| formula | symmetry | system | experimental value | functional | volume [Å³/atom] |
|---|---|---|---|---|---|
| Li2PrGaS4 | I-42m | - | - | r²SCAN | 19.7 |
| Heusler TiCo2Al | Fm-3m | -1% uniaxial strain along [110] | - | GGA-PBEsol | 11.9 |
| AlGaSe5 | I-4 | - | - | r²SCAN | 25.3 |
| Au2In3Sn | P-4m2, tetragonal | - | - | r²SCAN | 24.1 |
| CdHg6Te7 | R3m, rhombohedral | - | - | PET-MAD-S 1.6 (machine-learned potential) | 35.5 |
| CsPuHBr6 | P1, triclinic | - | - | r2SCAN+rVV10 | 35.9 |
| LaRh2GaP | P4/nmm, tetragonal | - | - | r²SCAN | 17.6 |
| Na3BiS4 | I-42m, tetragonal | - | - | r2SCAN+SOC | 29.7 |
| LaYCu2 | Fm-3m, cubic | - | - | r2SCAN+SOC | 22.6 |
| Ti4Ir4Si3Ge | Pm | - | - | SevenNet-l3i5 (machine-learned potential) | 14.9 |
| AuCu3-type LaPd3 | - | - | volume = 18.85 Å³/atom (diffraction) | r²SCAN | 18.6 |
| Np(IO3)4 | P4_2/n, tetragonal | - | volume = 15.23 Å³/atom (193 K, diffraction) | r2SCAN+rVV10 | 14.9 |